Calculated properties

[Boltzmann equation in r2SCAN] orthorhombic AgCu2PSe4 [Pmn21, #31], temperature: 300: average κL (r2SCAN, 300 K) = 0.74 W/mK
[DFT (r2SCAN)] B2 MgAu [Pm-3m, #221]: volume = 17.5 A^3/atom [measured: volume = 17.31 Å³/atom (diffraction)]